Simulation summary

- KAlTi₂O₆ [No. 15]: HSE06 a 9.120 Å, cell length b 11.48 Å, unit cell dimension c 6.124 Å, mass density 2.886 g/cm3, avg. NN distance r_NN 1.876 Å, lattice angle β of the conventional cell 112.3 °
- hexagonal InFeO₃: HSE12s (remark: not the ground state) lowest q = 0 optical phonon frequency ν_opt (minus sign if imaginary) 83.64 cm-1
- PtBiTe [No. 31]: HSE06 volume per atom 26 Å³ per atom
- La₅Sn [No. 65]: r2SCAN closest La–La contact distance 3.55 Å, first-neighbor distance r(La–Sn) 3.55 Å
- Cr₅Mn [No. 65]: r2SCAN elastic constant C11 202 GPa, elastic constant C12 -5.3 GPa, elastic constant C13 5.3 GPa, elastic constant C22 193 GPa, elastic constant C23 4.5 GPa, elastic constant C33 246 GPa
- Al₃MoO₆ [No. 146]: r2SCAN+U net magnetic moment μ 0.0 Bohr magnetons per atom
- HfCuAl [No. 74]: r2SCAN theoretical electronic band gap 0.0 eV
- Ca₅Au₂In [No. 140]: r2SCAN wavelength of the reflectance dip 570 nm, minimum reflectance of the dip 63 %
- half-Heusler MnNiSb: r2SCAN unscreened plasma frequency 5.39 eV, Fermi velocity v_F (rms) 8.07 ×10⁵ m/s, resistivity–mean free path product (ρλ) 14.3 ×10⁻¹⁶ Ω m², degree of transport spin polarisation 91 %; vs measured: MnNiSb (F-43m): plasma energy = 4.46 eV (film, 300 K, IR reflectance)
- crystalline Mo3TaN4 on amorphous HfO2 with 4.5 O/nm² between them: r2SCAN with HSE06 band edges (remark: a learned potential made the glass; doubtful) Φ_Bp 3.161 eV
- LaZnInSe₃ [No. 62]: r2SCAN+rVV10 electron effective mass m* 0.63 m₀
- TlNBr [No. 14]: r2SCAN+rVV10 distance to the convex hull 60 meV per atom, energy of cohesion 3.47 eV per atom, mass density 5.03 g/cm3, ΔE_f with SOC -0.537 eV per atom